Simulation summary

According to r2SCAN with spin–orbit coupling, holes in the valence band of rubidium arsenide (space group No. 194) (remark: The undoped crystal's own electrons and holes change the coefficient by 10 μV/K or more up to 10¹⁹ per cm³ at 300 K, up to 10²⁰ at 600 K and up to 10²¹ at 900 K, and the second set's often at heavier doping and lower temperature too. Those values, of which some even have their sign reversed, hang on the gap, and on giving electrons and holes the same relaxation time. r2SCAN usually makes a gap too narrow. HSE06 gives these bands a gap of 0.39 eV) has a thermopower at 900 K for a doping level of 1e+18 cm⁻³ of -127 μV/K, a thermopower at 900 K for a doping level of 1e+19 cm⁻³ of -127 μV/K, a thermopower at 900 K for a doping level of 1e+20 cm⁻³ of -69 μV/K and a thermopower at 900 K for a doping level of 1e+21 cm⁻³ of 186 μV/K. At the HSE06 hybrid DFT level, a random solid solution of AgIn<sub>0.5</sub>Ga<sub>0.5</sub>Se<sub>2</sub> (space group No. 122) shows a calculated band-gap energy (incl. SOC) of 1.11 eV and a calculated E<sub>g</sub> bowing factor of 0.14 eV. Experiment gives undoped AgIn0.5Ga0.5Se2 (alloy, I-42d) a band gap of 1.4 eV (optical transmission edge). At the r2SCAN meta-GGA level, BaRhPdSn<sub>2</sub> (space group No. 119) shows a cell volume per atom of 25.0 Å³ per atom. At the r2SCAN meta-GGA level, Sr2AgCuF8 (space group P-1) shows a formation energy relative to the convex hull of 32 meV atom⁻¹, an atomization energy per atom of 4.34 eV/atom and a density of 4.57 g/cm³. According to r2SCAN meta-GGA, dicopper trioxide (space group No. 167) (calculated at 600 K) has a cutoff frequency for 50% of the phonon heat transport in 100 nm grains of 131 1/cm and a cutoff frequency for 90% of the phonon heat transport in 100 nm grains of 268 1/cm. According to r2SCAN+rVV10, ScPSe3S (space group P-1) (remark: without LO-TO splitting) has a highest-frequency Γ mode without LO–TO splitting of 527 1/cm. At the r2SCAN meta-GGA level, Y6Ag5Sb (space group Immm) shows a density of states at the Fermi energy including spin-orbit interaction of 0.69 per eV per atom. At the r2SCAN with spin–orbit coupling level, SbAsSe<sub>3</sub> (space group No. 11) (remark: The undoped crystal's own electrons and holes change the coefficient by 10 μV/K or more up to 10¹⁹ per cm³ at 600 K and up to 10²⁰ at 900 K, and the second set's often at heavier doping and lower temperature too. Those values, of which some even have their sign reversed, hang on the gap, and on giving electrons and holes the same relaxation time. r2SCAN usually makes a gap too narrow. HSE06 gives these bands a gap of 0.54 eV) shows a thermoelectric power of the undoped crystal along its lowest-resistivity direction at 300 K of -128 μV/K, a thermoelectric power of the undoped crystal along its lowest-resistivity direction at 600 K of -60 μV/K, a thermoelectric power of the undoped crystal along its lowest-resistivity direction at 900 K of -37 μV/K, a zero-doping Seebeck coefficient at 600 K in the second most conductive principal direction of -73 μV/K and a zero-doping Seebeck coefficient at 900 K in the second most conductive principal direction of 2 μV/K. At the r2SCAN meta-GGA level, Mg6HfS8 (space group Fm-3m) (at 300 K) shows a median mean free path of heat-carrying phonons of 11 nm, a median group velocity of heat-carrying phonons of 2.7 km s⁻¹ and a median relaxation time τ of the heat carriers of 5.7 ps. At the r2SCAN meta-GGA level, Ba<sub>8</sub>RhAu<sub>3</sub> (space group No. 21) shows a bulk modulus B of 14 GPa. At the DFT (PBEsol) level, MgCdZn<sub>2</sub>S<sub>4</sub> (space group No. 111) ((001) plane strained biaxially by +2%) shows a frequency of the lowest Γ-point optical mode (negative values denote imaginary frequencies) of 69.34 1/cm. At the r2SCAN meta-GGA level, BaMg<sub>9</sub>Zn<sub>3</sub> (space group No. 12) shows a G-modulus of 27.6 GPa, a tensile modulus of 67.5 GPa, a negative ratio of transverse to axial strain of 0.22, a density of 3.16 g/cm³, a bulk modulus of 40.6 GPa and a universal anisotropy of 0.65. At the r2SCAN meta-GGA level, Nb<sub>3</sub>Al<sub>2</sub> (space group No. 127) shows a zz component of the Al electric-field-gradient tensor in its principal axis system of 1.06 ×10²¹ V/m², an EFG asymmetry parameter η at the Al site of 0.54, a magnitude of the Al quadrupole coupling constant of 3.77 MHz and a position of the highest-frequency peak in the aluminum NQR spectrum of 1.08 MHz. According to OFR2, bcc tin has a density of electronic states g(E) within roughly 0.2 eV on either side of the Fermi level of 0.577 states/eV per atom and a Fermi-surface average of v<sub>F</sub> of 14.76 10⁵ m/s. At the HSE06 hybrid DFT level, GaSnBi (space group No. 107) ((100) plane strained biaxially by -1%) shows a calculated electronic band gap of 0.00 eV. According to r2SCAN meta-GGA, MgPt<sub>2</sub> (space group No. 12) has an elastic constant C<sub>11</sub> of 266 GPa, an elastic constant C<sub>12</sub> of 142 GPa, an elastic constant C<sub>13</sub> of 116 GPa, an elastic constant C<sub>22</sub> of 255 GPa, an elastic constant C<sub>23</sub> of 139 GPa and an elastic constant C<sub>33</sub> of 293 GPa. At the r2SCAN+rVV10 level, BiCu<sub>2</sub>Te<sub>2</sub> (space group No. 194) shows a bare intraband plasma frequency ħω_p of 3.37 eV, a lowest bulk plasmon energy of 16.23 eV, a solar absorptance of an opaque sample of 42 %, a fraction of daylight transmitted by a 10-nm-thick film of 16 %, a hyperbolic bandwidth of 0.00 eV and an average imaginary part of the interband relative permittivity (800–2500 nm) of 24. At the r2SCAN meta-GGA level, potassium tetrafluoroargentate(III) (space group No. 140) shows a formation energy of -1.94 eV/atom. According to r2SCAN meta-GGA, CsReO2Cl4 (space group P21/c) has an electron effective mass along a of 15 m₀ and an electron effective mass along b of 25 m₀. At the HSE06 hybrid DFT level, LuFe2O4 (space group C2/m) shows a calculated electronic band gap of 0.66 eV. As measured, LuFe2O4 (R-3m) has a band gap of 0.5 eV (optical spectroscopy). At the r2SCAN+U level, the (100) surface of SrCuO2(O2) (space group P-1) shows a surface energy γ of 0.47 J m-2. According to DD-RSH-CAM, N vacancy in CaCuN (space group P42/mmc) has a (1+/0) level relative to the valence band maximum of 1.59 eV and a (1+/0) level's depth below the conduction band minimum of 0.31 eV. According to r2SCAN meta-GGA, the interface between crystalline Ir<sub>3</sub>Ru and Al<sub>2</sub>O<sub>3</sub>, with 7 O/nm² at the interface (remark: a learned potential made the glass; this method failed its lab check) has an effective metal work function of 6.512 eV. At the r2SCAN+U level, the (101) facet of dicalcium manganate (space group No. 139) (terminated by a half layer of O over Ca) shows an O surface-atom displacement along the outward normal, referenced to the slab center of 0.02 Å. At the WC level, a neutral native lanthanum interstitial (La<sub>i</sub>) in La<sub>6</sub>Ge<sub>2</sub>Te<sub>3</sub>S (space group No. 2) (36-site supercell, all Δμ = 0 relative to the elemental phases) (remark: doubtful: it includes the strain energy of another functional's geometry) shows an energy of formation of 3.06 eV. According to r2SCAN+U, Cr2NbV3(PO4)6 (space group P1) has a formation energy of -2.52 eV/atom. According to HSE06 with spin–orbit coupling, holes in the valence band of IrSbP (space group No. 14) has a thermopower at 900 K for a doping level of 1e+18 cm⁻³ of 684 μV/K, a thermopower at 900 K for a doping level of 1e+19 cm⁻³ of 488 μV/K, a thermopower at 900 K for a doping level of 1e+20 cm⁻³ of 295 μV/K and a thermopower at 900 K for a doping level of 1e+21 cm⁻³ of 126 μV/K. At the AFQMC on the volume (with the RPA's size correction) level, CeThO4 (space group P4/mmm) shows a volume from auxiliary-field quantum Monte Carlo of 13.91 Å³ per atom, an AFQMC volume correction of -0.9 % and an AFQMC bulk modulus of 205 GPa. According to DFT (PBEsol), Ti<sub>6</sub>WMoC<sub>4</sub> (space group No. 160) has a calculated electronic band gap of 0.00 eV. According to r2SCAN+rVV10, Rb<sub>2</sub>CuCl<sub>3</sub> (space group No. 62) has a calculated electronic band gap of 2.46 eV. At the r2SCAN+D4 level, Th<sub>4</sub>C<sub>3</sub> (space group No. 166) shows a sliding barrier ΔE<sub>slide</sub> of 5.94 meV/Å² and a sliding barrier ΔE<sub>slide</sub> (larger value if there are two inequivalent gaps) of 5.94 meV/Å². According to r2SCAN with spin–orbit coupling, zirconium thallium carbide MAX phase (remark: The undoped crystal's own electrons and holes change the coefficient by 10 μV/K or more up to 10²¹ per cm³ at 300 K, up to 10²¹ at 600 K and up to 10²¹ at 900 K, and the second set's often at heavier doping and lower temperature too. Those values hang on the overlap, and on giving electrons and holes the same relaxation time. r2SCAN can close a real gap. HSE06 gives these bands no gap) has a ratio of electrical conductivity to relaxation time at 300 K without doping of 290 ×10¹⁸ per Ω m s, a ratio of electrical conductivity to relaxation time at 600 K without doping of 290 ×10¹⁸ per Ω m s and a ratio of electrical conductivity to relaxation time at 900 K without doping of 290 ×10¹⁸ per Ω m s.